Task: estimate the r²SCAN+rVV10 result for the rubidium mercury sulfide Rb2Hg3S4 [Ibam, no. 72].
Answer: calculated smallest direct gap 2.13 eV and calculated E_g^SOC 2.10 eV

Task: estimate the HSE06 result for AgBS2 [R3c, no. 161].
Answer: calculated smallest direct gap 2.84 eV and calculated E_g^SOC 2.78 eV

Q: What does HSE06 give for the potassium cadmium scandium bromide KCdScBr6 [P-31c, no. 163]?
A: The calculated smallest direct gap is 4.28 eV, the calculated E_g^SOC is 4.14 eV and the calculated E_g^dir (with SOC) is 4.14 eV.

Q: What does HSE06 give for Zr2ON2 [P1, no. 1]?
A: The calculated smallest direct gap is 2.92 eV and the calculated E_g^SOC is 2.76 eV.

Task: estimate the HSE06 result for TiOF2 [C222_1, no. 20].
Answer: calculated smallest direct gap 5.07 eV and calculated E_g^SOC 5.03 eV
Measurements on TiOF2 (cubic, Pm-3m) find a band gap of 2.97 eV (powder, UV-Vis diffuse reflectance).

Task: estimate the HSE06 result for SrInAsO [P6_3mc, no. 186].
Answer: calculated smallest direct gap 1.72 eV and calculated E_g^SOC 1.62 eV

Task: estimate the HSE06 result for the silver manganese fluoride AgMnF4 [I4_1md, no. 109].
Answer: calculated smallest direct gap 2.77 eV

Task: estimate the HSE06 result for the lanthanum plutonium oxide LaPu2O6 [Immm, no. 71].
Answer: calculated smallest direct gap 0.14 eV

Q: What does r²SCAN+rVV10 give for Cs8AuIn8Ga3 [R-3c]?
A: The calculated smallest direct gap is 0.82 eV.

Q: What does HSE06 give for the nickel manganese oxide Ni2Mn3O8 [C2/m, no. 12]?
A: The calculated smallest direct gap is 3.07 eV.

Q: What does HSE06 give for the sodium copper titanium oxide NaCuTiO3 [Pnma, no. 62]?
A: The calculated smallest direct gap is 3.19 eV and the calculated E_g^SOC is 2.93 eV.

Q: What does HSE06 give for SnSe [Pbca]?
A: The calculated smallest direct gap is 1.55 eV and the calculated E_g^SOC is 1.41 eV.
As measured, SnSe (orthorhombic distorted rock salt) has a band gap of 0.9 eV (300 K, indirect). As measured, SnSe (orthorhombic layered, Pnma) has a smallest direct gap of 1.06 eV (single crystal, 300 K, spectroscopic ellipsometry).

Task: estimate the HSE06 result for the strontium bismuth vanadium oxide Sr2BiV3O11 [P-1, no. 2].
Answer: calculated smallest direct gap 4.08 eV, calculated E_g^SOC 3.91 eV and calculated E_g^dir (with SOC) 3.91 eV

Task: estimate the HSE06 result for the zinc tantalum oxide Zn3Ta2O8 [C2/c, no. 15].
Answer: calculated smallest direct gap 5.45 eV and calculated E_g^SOC 5.45 eV
Measurements on Zn3Ta2O8 (C2/c) find a band gap of 4.5 eV (powder, UV-Vis diffuse reflectance).

Q: What does GW (G0W0 from r²SCAN) give for the lead zirconium titanium oxide Pb5Zr3Ti2O15 [Cmm2, no. 35]?
A: The calculated smallest direct gap is 4.27 eV, the VBM quasiparticle weight Z is 0.77, the renormalisation factor Z at the conduction-band minimum is 0.83, the calculated E_g^SOC is 3.63 eV and the calculated E_g^dir (with SOC) is 4.20 eV.

Q: What does HSE06 give for AgInS2 [Pna21]?
A: The calculated smallest direct gap is 1.61 eV and the calculated E_g^SOC is 1.59 eV.
Experimentally, it has a band gap of 1.98 eV (300 K, polarized electroreflectance) and a band gap of 1.96 eV (orthorhombic, single crystal).

Q: What does HSE06 give for BiGaTeO6 [P-31c, no. 163]?
A: The calculated smallest direct gap is 3.94 eV, the calculated E_g^SOC is 3.07 eV and the calculated E_g^dir (with SOC) is 3.34 eV.
Measurements on BiGaTeO6 (P312) find a band gap of 3.49 eV (298 K, UV-vis diffuse reflectance).

Q: What does HSE06 give for CdGeIrO6 [P-31c, no. 163]?
A: The calculated smallest direct gap is 1.67 eV.

Q: What does HSE06 give for the rubidium barium rhodium hydride RbBaRhH6 [F-43m, no. 216]?
A: The calculated smallest direct gap is 4.24 eV, the calculated E_g^SOC is 4.23 eV and the calculated E_g^dir (with SOC) is 4.24 eV.

Q: What does HSE06 give for the calcium neptunium phosphide CaNpP2 [R-3m, no. 166]?
A: The calculated smallest direct gap is 1.13 eV.

Task: estimate the HSE06 result for the lithium lanthanum tungsten oxide LiLaW2O8 [P-1, no. 2].
Answer: calculated smallest direct gap 5.14 eV, calculated E_g^SOC 5.03 eV and calculated E_g^dir (with SOC) 5.11 eV

Q: What does HSE06 give for the magnesium chromium sulfide MgCr3S4 [C2/c, no. 15]?
A: The calculated smallest direct gap is 1.88 eV.

Task: estimate the r²SCAN+rVV10 result for the sodium bismuth oxide NaBiO2 [Fdd2, no. 43].
Answer: calculated smallest direct gap 1.94 eV

Q: What does HSE06 give for PbGeTe2 [R3m, no. 160]?
A: The calculated smallest direct gap is 1.10 eV.

Q: What does HSE06 give for C12H10BrN3O2S [P-1, no. 2]?
A: The calculated smallest direct gap is 2.76 eV and the calculated E_g^SOC is 2.64 eV.

Q: What does r²SCAN+rVV10 give for CsRbHCl [R3m]?
A: The calculated smallest direct gap is 3.84 eV.

Task: estimate the HSE06 result for the rubidium lithium silver telluride RbLiAg2Te2 [C2/m, no. 12].
Answer: calculated smallest direct gap 1.31 eV, calculated E_g^SOC 1.14 eV and calculated E_g^dir (with SOC) 1.18 eV

Q: What does HSE06 give for NpBr2Cl2 [Cmmm, no. 65]?
A: The calculated smallest direct gap is 2.74 eV.

Task: estimate the HSE06 result for Ge2P2Se6 [Pc].
Answer: calculated smallest direct gap 2.30 eV and calculated E_g^SOC 2.15 eV

Task: estimate the LDA result for Mg3BeAl4Si4C9 [Cmcm, no. 63].
Answer: calculated smallest direct gap 2.63 eV

Q: What does r²SCAN+rVV10 give for C16H12Cl2O2S [P-1, no. 2]?
A: The calculated smallest direct gap is 2.86 eV.

Task: estimate the HSE06 result for Zr4O6(OH)4·H2O [C2/c, no. 15].
Answer: calculated smallest direct gap 5.63 eV